Calculated properties

r2SCAN meta-GGA run on As1 Cd1 Ge1 P1 (Cc, monoclinic) (remark: without LO-TO splitting) finished: highest phonon wavenumber at q = 0 (without LO–TO splitting) = 367 cm-1
r²SCAN+rVV10 with HSE06 band edges run on R-3c Fe2O3(0001) on Pnma SrCaSn(001) finished: valence-band edge of Fe2O3 above that of SrCaSn = -2.33 eV, conduction-band edge of Fe2O3 above that of SrCaSn = 0.49 eV
r2SCAN meta-GGA run on Co1 Er1 In5 (P4/mmm, tetragonal) finished: average volume of erbium atoms by Bader partitioning = 17.2 Å³, average volume of cobalt atoms by Bader partitioning = 15.6 Å³, average volume of indium atoms by Bader partitioning = 23.8 Å³
GGA-PBEsol run on ordered Mg2.5Cd0.5Pt2Au (I4/mmm, tetragonal), pressurized to 10 GPa finished: frequency of the lowest Γ-point optical mode (negative values denote imaginary frequencies) = 72.38 cm-1
r²SCAN+rVV10 run on C26H24Cl2CoN4O8 (P-1, triclinic) finished: average Bader charge of N = -1.34 e, average Bader charge of H = 0.25 e, average Bader charge of Co = 1.43 e, average Bader charge of C = 0.33 e, average Bader charge of O = -1.26 e, average Bader charge of Cl = -0.26 e
r2SCAN meta-GGA run on F6 Hg1 K1 Na2 (R3, rhombohedral) finished: Hg spin moment magnitude (with SOC) = 0.28 Bohr magnetons, net μ_spin (SOC) = 0.97 μB per formula unit
rev-vdW-DF2 run on BaCuGe3 (I4mm) finished: frequency of the lowest Γ-point optical mode (negative values denote imaginary frequencies) = 86.29 cm-1
HSE06 hybrid DFT run on Pb2TmSbO6 (R-3) (remark: 4f moments left out) finished: magnetic moment per atom = 0.00 Bohr magnetons per atom
EV93 run on O9 Sc1 Sr3 Ti2 (P-3m1, trigonal) finished: near-Fermi-level density of states (DOS, window half-width ≈ 0.4 eV) = 0.455 states/eV per atom
an estimate of Ce³⁺'s light (r²SCAN+U ΔSCF and a learned potential's force constants) run on Ca3 O12 Si3 Y2 (I41/acd, tetragonal) finished: estimated ΔE_Stokes(Ce³⁺) = 0.35 eV, estimated bandwidth of each component of the Ce³⁺ emission doublet at 300 K = 254 meV
DFT-LDA run on Sc2AlIn (Fm-3m) finished: frequency of the lowest Γ-point optical mode (negative values denote imaginary frequencies) = 177.5 cm-1
r²SCAN+U run on Al3 La4 Ni1 O12 (I4/mmm, tetragonal) finished: effective mass of electrons in the (001) plane = 8.8 m₀, electron mass parallel to the c-axis = 3.3 m₀